Computed values

| Crystal | Space group | System | experiment | Functional | Remark | Result |
|---|---|---|---|---|---|---|
| Pt/Ir/Ru(0001) at −1.5% strain, 75 °C, 100 Pa | - | - | - | VASP (RPBE) | - | lowest exchange energy with the second layer 0.56 eV; barrier of O + H 0.98 eV; barrier of OH + H 0.48 eV; log10 of the cleaning time in seconds 2.42 |
| Ba2PdO4 | I4/mmm | - | - | r2SCAN meta-GGA | the magnetic order is undecided | largest atomic moment 0.09 μB; magnetisation 0.02 T; size of the spin polarisation at Fermi level 5 %; lead of parallel spins over the best other order 0.0 meV per magnetic atom |
| Pb2HfSnO6 | P4/mmm | - | - | PBE0@PBE | - | calculated band gap 4.32 eV |
| KZn4AsP2 | R3m | - | - | r²SCAN, averaged at 300 K | - | mean hole mass 0.53 mₑ |
| Li2ErBiTe4 | R-3m | - | - | optB86b-vdW | - | formation energy -0.92 eV per atom |
| VMoC | I-4m2 | - | - | PET-MAD-S 1.6 (machine-learned potential) | - | formation energy -0.28 eV per atom |
| Y2SSe2 | P-6m2 | neutral missing yttrium atom (v_Y) (6-fold site), under -1% of biaxial strain in the (0001) plane (on the ordered crystal's own axes), 35-atom cell | - | DFT (PBEsol) | - | mean outward shift of the defect site's first shell of neighbours 0.536 Å; largest shift of a host atom 0.601 Å |
| GaBNAs | P-6m2 | +1% biaxial strain in the (0001) plane | - | PBE+D3(BJ) | doubtful | strain normal to the (0001) plane -0.045 % |
| alpha-calcium fluoride | - | +2% biaxial strain in the (111) plane, other dimensions held | unstrained CaF2 (Fm-3m): smallest direct gap 12.1 eV (far-UV reflectance) | HSE06@PBE | - | calculated smallest direct gap 9.521 eV |
| TaCo2RhH | P4/mmm | double counting: fixed, kelvin: 600 | - | PBEsol+DMFT at 600 K with a fixed double counting | - | magnetic ions' share of the states at the poorer edge of the gap by DMFT, taken as 0 if there is no gap or a wide band sets it 0.0 % |
| CsHgScI6 | P2/m | - | - | r2SCAN meta-GGA | - | electron mass in the lightest direction 0.37 mₑ; electron mass in the heaviest direction 1.09 mₑ; density-of-states mass of the electrons 0.67 mₑ; electrons' distance to the next band at their edge 1.67 eV; electrons' least distance to the next band, among the states near their edge 1.57 eV; hole mass in the lightest direction 0.81 mₑ |
| YScNiAl2 | C2/m | - | - | r2SCAN meta-GGA | - | formation energy -0.50 eV per atom |
| Ti2Mo2CN | I-4m2 | - | - | r2SCAN meta-GGA | - | elastic constant C33 202.4 GPa; elastic constant C44 76.08 GPa; Drude plasma energy (mean over directions) 3.411 eV; Drude plasma energy (in the basal plane) 3.487 eV; Drude plasma energy (along c) 3.254 eV; resistivity times mean free path, ρλ (mean over directions) 11.11 10⁻¹⁶ Ω m² |
| tantalum metal | Im-3m | - | electron–phonon coupling constant 0.69 (empirical, from tunnelling, Tc and specific heat) | r2SCAN meta-GGA | - | electron-phonon coupling constant λ 1.016; electrons' mean free path at 300 K 3.373 nm |
| Fe3IrN | Pm-3m | - | - | r2SCAN meta-GGA | - | formation energy -0.07 eV per atom |
| LaMnSbO6 | P312 | - | - | r²SCAN+U | - | net magnetic moment 0.00 μB per atom |